DFT results

Q: What does HSE06 give for germanium arsenide (GeAs) [R3m]?
A: The calculated band gap is 0.00 eV.
As measured, GeAs (monoclinic layered, C2/m) has a band gap of 0.8 eV (single crystal, 77 K, scanning tunnelling spectroscopy).

Task: estimate the PBEsol result for Cd4HgS4Te [Imm2] (remark: without LO-TO splitting).
Answer: ω_max(Γ) 272 cm^-1

Task: estimate the G0W0+BSE result for vacancy-ordered double perovskite Rb2PtCl6 [Fm-3m] (+1% biaxial strain in the (001) plane).
Answer: BSE refractive index at 589 nm 1.833
Measurements on unstrained Rb2PtCl6 (Fm-3m) find a refractive index of 1.817 (powder, at 589 nm, grain immersion in white light).

Task: estimate the r2SCAN result for Ba3Ag3Au [C2/m].
Answer: density of electronic states at εF 0.65 per eV per atom

Task: estimate the r2SCAN result for Fe3Ni2 (011) [Immm] (top layer a half-occupied layer of Fe, then Fe and Ni).
Answer: surface energy 2.61 J m⁻²

Q: What does PBEsol give for As_Mg in magnesium oxide (MgO) (1 of 27 replaced)?
A: The calculated maximum bandgap in the neighbourhood of the Fermi energy is 3.653 eV and the calculated highest occupied to lowest unoccupied eigenvalue gap is 0.000 eV.
Experiment gives undoped MgO (Fm-3m) a band gap of 7.7 eV (approximate).

Q: What does r2SCAN+rVV10 with HSE06 band edges give for orthorhombic ScAlN2(010) [wurtzite (10-10)]/orthorhombic Rb2PtS2(001)?
A: The valence band lineup (ScAlN2 measured from Rb2PtS2) is -0.35 eV and the conduction band lineup (ScAlN2 measured from Rb2PtS2) is 1.45 eV.

Q: What does WC give for MgZnO2 [R-3m] (remark: doubtful: it includes the strain energy of another functional's geometry)?
A: The enthalpy of formation is -2.07 eV atom⁻¹.

Q: What does r2SCAN give for WIr2Pt4 [C2/m]?
A: The density of electronic states at εF is 0.75 per eV per atom.

Q: What does r2SCAN give for Li2CuHfO4 [I-4m2]?
A: The mn* parallel to the (001) plane is 2.0 m₀.

Task: estimate the r2SCAN+rVV10 result for Ge8Te7Se [R3m].
Answer: mean atoms-in-molecules (AIM) basin volume for Ge 20.8 Å3, mean atoms-in-molecules (AIM) basin volume for Te 33.3 Å3 and mean atoms-in-molecules (AIM) basin volume for Se 28.7 Å3

Task: estimate the MS2 result for thallium(I) oxide (Tl2O) [R-3m].
Answer: volume per atom 22.4 Å³ per atom
In experiments on it, the volume is 22.51 Å³/atom (diffraction).

Q: What does r2SCAN+DMFT at 600 K give for Na4Ca4Mn8Sn3Sb5 [P4mm] (double counting: following, bands: r2scan, kelvin: 600)?
A: The relative change in ρ at one-tenth of the assumed scattering rate is 75 %.

Task: estimate the r2SCAN result for La3FeO6 [Cmc2_1].
Answer: compression modulus 123 GPa

Task: estimate the r2SCAN result for CuGePS (01-12) [R3m] (top layer PS, then CuGe and, on the other side, top layer CuGe, then PS).
Answer: average surface energy of the two slab faces 0.71 J m⁻² and mean tensile surface stress averaged over in-plane directions 1.1 N/m

Task: estimate the DD-RSH-CAM result for Pb_Ta in double perovskite strontium aluminum tantalate (1 of 4 replaced) (remark: doubtful: the k-mesh, or the interpolation on it, may be too coarse).
Answer: calculated maximum bandgap in the neighbourhood of the Fermi energy 5.465 eV

Q: What does r2SCAN+rVV10 and r2SCAN give for RhSeF [P3m1]?
A: The Raman shift Δν̃ of the most intense peak is 352 cm^-1, the area percentage of the strongest Raman peak is 35, the Raman efficiency dS/dΩ of the most intense line is 2700 ×10⁻⁹ per cm per sr, the spectrally integrated Raman efficiency (all bands) is 7600 ×10⁻⁹ per cm per sr and the directionally averaged high-frequency permittivity is 9.36.

Task: estimate the r2SCAN result for LaRhAu [P2_1/c].
Answer: mean atoms-in-molecules (AIM) basin volume for La 21.3 Å3, mean atoms-in-molecules (AIM) basin volume for Rh 21.1 Å3 and mean atoms-in-molecules (AIM) basin volume for Au 23.5 Å3

Task: estimate the r2SCAN result for Ba3CaO4 (011) [Amm2] (remark: may be polar).
Answer: surface energy 0.47 J m⁻²

Q: What does r2SCAN give for Ti2Ni3Zn [P4/mmm]?
A: The wavelength at the reflectance minimum is 630 nm and the dip reflectance is 42 %.

Task: estimate the HSE06 result for CdHg4Se3STe [C222_1] (biaxially strained by -1% in the (010) plane).
Answer: strain energy 0.865 meV atom⁻¹ and average in-plane stress (σxx + σyy)/2 (tensile > 0) -0.465 GPa

Task: estimate the r2SCAN result for the 193Ir Mössbauer spectrum of CrCoIrAl [F-43m].
Answer: Ir Mössbauer shift δ (w.r.t. Ir metal) 1.09 mm/s and quadrupole splitting ΔEQ of Ir 0.00 mm/s

Task: estimate the r2SCAN with HSE06 band edges result for Ge_Al in Al4GeO8 [C2/m] (lattice site 4i, frac. coords [0.24, 0, 0.64]).
Answer: full width at half maximum of the emission band at room temperature for hole capture at charge -1 0.81 eV

Task: estimate the revPBE result for Cd4As2Br3 [Pa-3].
Answer: volume per atom 31.6 Å³ per atom
Experiment gives Cd4As2Br3 (Pa-3) a volume of 27.95 Å³/atom (150 K, diffraction).